[r2SCAN-L] TiMo2S8 (C2/m, No. 12) (remark: doubtful: it includes the strain energy of another functional's geometry): formation energy = -0.56 eV per atom
[r²SCAN] ScKr2F7 (P4mm): bulk modulus = 30 GPa
[r2SCAN with HSE06 band edges] Sr2P2S6 (P2_1/c, No. 14), As_S, site 4e at 0.28 0.69 0.96: zero phonon line (electron capture at charge 0) = 2.35 eV, relaxation energy (electron capture at charge 0) = 0.60 eV, mean phonon energy (electron capture at charge 0) = 34 meV, lower bound on the Huang Rhys factor (electron capture at charge 0) = 17.4, emission peak if radiative (electron capture at charge 0) = 1.76 eV
[r²SCAN] GaSn5 (Cmmm, No. 65): colour CIELAB (L*) = 94, colour CIELAB (a*) = -1, colour CIELAB (b*) = -1, colour CIELAB (C*) = 2
[LDA] cubic calcium metasilicate perovskite (Pm-3m, No. 221), +1.5% biaxial strain in the (110) plane: energy relative to the unstrained cell = 6.548 meV/atom, mean in-plane stress, positive in tension = 8.081 GPa
[r2SCAN+rVV10] K2Cu2PuTe4 (C2/m, No. 12): nearest neighbours (Cu–Te) = 2.64 Å, nearest neighbours (Pu–Te) = 3.06 Å, nearest neighbours (K–Te) = 3.49 Å
[r2SCAN+rVV10] Tl3Ce2ScS6 (C2/m, No. 12): net magnetic moment = 0.17 μB per atom
[r²SCAN] NiRhSi2 (P4mm, No. 99): states at the Fermi level = 0.30 per eV per atom
[HSE06] BeSe2 (Pnnm, No. 58), at 6 GPa: theoretical smallest direct gap = 1.192 eV
[r2SCAN, with faces that a learned potential relaxed and DFT didn't] AlVMoO7 (P-1): formation energy of a 5 nm particle, from slabs that a learned potential relaxed and DFT didn't = -2.483 eV per atom
[PET-OMAD-S (machine-learned potential)] Ba2Sr3Pd (Immm, No. 71), -2.4% biaxial strain in the (001) plane, other dimensions held: lowest optical phonon at the zone centre (negative if imaginary) = 26.05 cm⁻¹
[r2SCAN+rVV10] glassy Al2O3–HfO2–ZrO2–TiO2 (35.1 mol% Al2O3, 32.4 mol% HfO2, 21.6 mol% ZrO2, 10.8 mol% TiO2) (remark: a learned potential made the glass): density = 5.332 g/cm³, Young's modulus = 141.928 GPa, mean coordination of the cations = 5.353, mean bond length = 1.966 Å, formation energy = -3.413 eV/atom
[r2SCAN shifted to the HSE06 gap] Cs3Cd2SnF9 (P-3m1, No. 164): onset of direct absorption at 1 per μm = 4.58 eV, theoretical onset above band gap = 0.89 eV, onset of direct absorption at 10 per μm = 4.63 eV, direct absorption at 589 nm = 0.00 per μm, efficiency of an ideal solar cell 0.5 μm thick by direct absorption = 0.0 %
[TPSS] Mg2Pt (I4/mcm, No. 140): formation energy = -0.64 eV per atom [experimental value: formation enthalpy -196 kJ/mol (at 298 K, by solution calorimetry)]
[r²SCAN] SmNiSb2 (P4/nmm): states at the Fermi level = 0.57 per eV per atom
[r2SCAN+rVV10] BaPtBi2 (Cmcm, No. 63): width of hyperbolic range = 0.00 eV, mean interband ε2 from 800 to 2500 nm = 27
[r²SCAN] SrCa2Mg (P4mm, No. 99): resistivity at 300 K of a square wire 8 nm wide in r2SCAN, with any correction for spin-orbit coupling = 28.1 μΩ cm, Drude lifetime of the electrons at 300 K in r2SCAN, with any correction for spin-orbit coupling = 19.1 fs, phonon-limited resistivity at 77 K by Ziman's formula = 2.92 μΩ cm, plasma energy in r2SCAN, with any correction for spin-orbit coupling = 4.07 eV, rise of the phonon-limited resistivity with temperature at 300 K in r2SCAN, with any correction for spin-orbit coupling = 0.350 % per K, ratio of the highest to the lowest resistivity by direction in r2SCAN, with any correction for spin-orbit coupling = 1.10
[r2SCAN + SOC] C12H8CdN2O5 (P-1, No. 2): valence spin splitting = 0.00 meV, valence spin splitting coefficient α = 0.00 eV Å, conduction spin splitting = 0.00 meV, conduction spin splitting coefficient α = 0.00 eV Å
[r²SCAN] CaMgSnF6 (P312, No. 149): energy above hull = 123 meV/atom, cohesive energy = 4.75 eV/atom, density = 3.65 g/cm³, formation energy with spin-orbit coupling = -3.371 eV/atom
[AM05] Ti2FeGa (F-43m, No. 216), on the lattice of Mn2FeGa: net magnetic moment = 0.03 μB per atom
[r²SCAN] IrSi on Si(001), with interfacial Te: interface energy = 1.28 J/m²
[r²SCAN] thorium digermanide (Cmcm, No. 63): states at Fermi level with spin-orbit coupling = 0.32 per eV per atom
[HSE06 + SOC] Si1−xGex (x = 0.875)–Si1−xSnx (x = 0.03125) heterointerface, strained to Si (001): electron barrier from the first layer into the second = -0.343 eV, hole barrier from the first layer into the second = 0.780 eV, theoretical first layer's gap = 0.534 eV, theoretical second layer's gap = 0.971 eV
[PBEsol] BaCdOSe (P63mc), +0.75% biaxial strain in the (0001) plane: lowest optical phonon at the zone centre (negative if imaginary) = 39.74 cm⁻¹, mean electronic relative permittivity = 5.732, long-wavelength refractive index (mean over directions) = 2.394, birefringence (extraordinary less ordinary index) = -0.296
[rVV10] ScSiTe3 (P-31m): lowest optical phonon at the zone centre (negative if imaginary) = 54.12 cm⁻¹
[r²SCAN] Au2CdSiTe4 (I-4, No. 82): formation energy = -0.15 eV per atom
[r²SCAN] K3GdSi2O7 (P6_3/mcm, No. 193): electron mass (in the ab plane) = 0.67 m_e, electron mass (along c) = 0.59 m_e
[r²SCAN] W2FePt (I4/mmm, No. 139): electrons per atom (filled shells, W 5d) = 5.0, band centre from the Fermi level (filled shells, W 5d) = -3.11 eV, electrons per atom (filled shells, Fe 3d) = 6.6, band centre from the Fermi level (filled shells, Fe 3d) = -2.87 eV, electrons per atom (filled shells, Pt 5d) = 8.8, band centre from the Fermi level (filled shells, Pt 5d) = -4.63 eV
[r²SCAN] MgZnGaAl2 (I4mm): density of states within about 0.4 eV of the Fermi level = 0.212 states/eV per atom
[r²SCAN] Ag2V3TeS6 (Pm, No. 6), neutral Va_Te, Te-rich: unrelaxed formation energy = 1.08 eV, change of net moment = 0.1 μB
[r²SCAN] HgNi (Pm-3m, No. 221), -2.25% biaxial strain in the (001) plane, other dimensions held (remark: without LO-TO splitting): highest zone-center phonon frequency = 202 cm⁻¹
[r²SCAN] Au2Al2Se3S (C2): mean electron effective mass = 0.39 electron masses